Calculated properties

r²SCAN run on orthorhombic SiO₂ (space group C222₁, #20) finished: mean linear thermal expansion at 300 K = -1.5 ppm/K, mean linear thermal expansion from 300 to 1000 K = 0.9 ppm/K, mean Gruneisen parameter at 300 K = -0.05, thermal pressure at 300 K = -0.09 MPa/K, zero point swelling = 1.10 % of volume, volume at 300 K = 14.98 Å³/atom; vs experimental value: volume = 15.08 Å³/atom (diffraction); SiO2 (amorphous): linear thermal expansion coefficient = 0.55 10⁻⁶/K (bulk); SiO2 (α, P3121): Grüneisen parameter = 0.7 (high-temperature limit, thermal expansion data)
r²SCAN run on α-AlF₃ finished: mean linear thermal expansion at 300 K = 18.8 ppm/K, fully quasi harmonic thermal expansion at 300 K = 19.9 ppm/K, mean Gruneisen parameter at 300 K = 0.72, thermal pressure at 300 K = 2.0 MPa/K, zero point swelling = 1.49 % of volume, volume at 300 K = 11.01 Å³/atom; vs experimental value: volume = 10.92 Å³/atom (diffraction)
r²SCAN run on B1 HfN finished: mean linear thermal expansion at 300 K = 6.9 ppm/K, mean linear thermal expansion from 300 to 1000 K = 8.0 ppm/K, fully quasi harmonic thermal expansion at 300 K = 7.1 ppm/K, mean Gruneisen parameter at 300 K = 1.97, thermal pressure at 300 K = 5.7 MPa/K, zero point swelling = 0.56 % of volume; vs experimental value: linear thermal expansion coefficient = 6.9 10⁻⁶/K (293 to 1373 K, porosity 3.1%)
r²SCAN run on hexagonal Sc₅Sn₃ (space group P6₃/mcm, #193) finished: mean linear thermal expansion at 300 K = 11.3 ppm/K, mean linear thermal expansion from 300 to 1000 K = 11.9 ppm/K, fully quasi harmonic thermal expansion at 300 K = 11.9 ppm/K, electrons part of thermal expansion = 0.2 ppm/K, mean Gruneisen parameter at 300 K = 1.49, thermal pressure at 300 K = 2.5 MPa/K
r²SCAN run on cubic Sc₄Ir₇Ge₆ (space group Im3̄m, #229) finished: mean linear thermal expansion at 300 K = 8.5 ppm/K, mean linear thermal expansion from 300 to 1000 K = 8.9 ppm/K, fully quasi harmonic thermal expansion at 300 K = 8.9 ppm/K, mean Gruneisen parameter at 300 K = 1.97, thermal pressure at 300 K = 4.9 MPa/K, zero point swelling = 0.32 % of volume
r²SCAN run on hexagonal SrAgAs (space group P6₃/mmc, #194) finished: mean linear thermal expansion at 300 K = 15.6 ppm/K, fully quasi harmonic thermal expansion at 300 K = 17.1 ppm/K, mean Gruneisen parameter at 300 K = 1.49, thermal pressure at 300 K = 2.4 MPa/K, zero point swelling = 0.40 % of volume, volume at 300 K = 25.27 Å³/atom; vs experimental value: volume = 24.55 Å³/atom (diffraction)